First-principles data

r²SCAN gives Y3Mg in Immm an Y 4d electron count per atom (filled states) of 2.2 and an occupied Y 4d band center relative to the Fermi level of -0.89 eV. r2SCAN shifted to the HSE06 gap predicts that NaSnF5 in C2/c has a refractive index in the long-wavelength limit of 1.38, a high-frequency relative permittivity of 1.89, a real part of the complex refractive index at 589 nm of 1.38, an optical birefringence (λ → ∞) of 0.019, a birefringence at 589 nm of 0.020 and a V_d of 82. r²SCAN predicts that tetragonal PbCsBr₃ in I4/mcm has a volume of 40.7 A^3/atom. When PbCsBr3 (Pnma) is measured, the volume is 39.83 Å³/atom (diffraction). r²SCAN gives hexagonal InCuGd in P6̄2m a first-neighbor distance r(Cu–In) of 2.77 angstrom and a first-neighbor distance r(Gd–Cu) of 3.00 angstrom. r2SCAN with HSE06 band edges predicts that oxygen-site sulfur in aragonite-type SrCO₃ (Wyckoff 4c, x = 0.1, y = 0.25, z = 0.59, in the chemical potential limit that most favors the defect) (remark: further charges may be stable) has a formation energy ΔE_f with the Fermi level at the center of the bandgap of 1.11 eV. HSE06 predicts that orthorhombic Ni₂CaO₄ in Pbcm has a calculated minimum direct energy gap of 1.75 eV. a fit to the RPA's screening (on r2SCAN's bands) gives CdTe in Im-3 an inverse screening length of 0.71 Å⁻¹. r²SCAN gives a neutral iridium vacancy defect in hexagonal Ir₃Y₅ in P6₃/mcm (Ir-rich) a ΔE_f of 2.13 eV. r²SCAN gives rhombohedral Ir₃YSi₇ in R3̄c an Y 4d projected DOS at the Fermi level (states/eV per Y atom) of 0.013, an Ir 5d projected DOS at the Fermi level (states/eV per Ir atom) of 0.012 and a Si 3p projected DOS at the Fermi level (states/eV per Si atom) of 0.007. r²SCAN gives triclinic InZn₃CuS₅ in P1 (remark: signs depend on the cell's orientation) a Pockels coefficient r61 of -0.10 pm/V, a Pockels coefficient r22 of 0.07 pm/V, a Pockels coefficient r43 of -0.04 pm/V, a Pockels coefficient r41 of -0.02 pm/V, a Pockels coefficient r63 of 0.02 pm/V and a Pockels coefficient r52 of -0.01 pm/V. r²SCAN predicts that monoclinic NbBiO₄ in C2/c has a second-order elastic constant C44 of 121 GPa, a second-order elastic constant C55 of 46.3 GPa, a second-order elastic constant C66 of 52.7 GPa, a second-order elastic constant C15 of -13.3 GPa, a second-order elastic constant C25 of 3.0 GPa and a second-order elastic constant C35 of -28.8 GPa. r2SCAN+rVV10 gives BiScTe3 in R3m a specific heat capacity at constant volume c_V (T = 298 K) of 0.191 J g⁻¹ K⁻¹. r2SCAN+rVV10 predicts that SiTe in Cmcm has a formation energy per atom of 0.04 eV atom⁻¹. r2SCAN+rVV10 shifted to the HSE06 gap predicts that orthorhombic PaPtRbTe₃ in Cmcm has a refractive index in the long-wavelength limit of 3.21, a high-frequency relative permittivity of 10.3, a real part of the complex refractive index at 589 nm of 3.01, an optical birefringence (λ → ∞) of 0.717, a birefringence at 589 nm of 0.735 and a threshold energy for direct absorption of 1 per micrometer of 1.19 eV. MGGAC predicts that triclinic AlSb₂Se in P1̄ (in the InSb₂Se lattice) has a calculated E_gap of 1.15 eV. r2SCAN with HSE06 band edges predicts that a zinc-on-gallium antisite defect in triclinic GaZn₃AgS₅ in P1 (1a site, fractional coordinates 0.01, 0.19, 0.6, growth limit where the defect forms most readily) (remark: further charges may be stable) has an E_form at the VBM (q = +1) of 0.91 eV and an E_form at the VBM (q = -1) of 1.35 eV.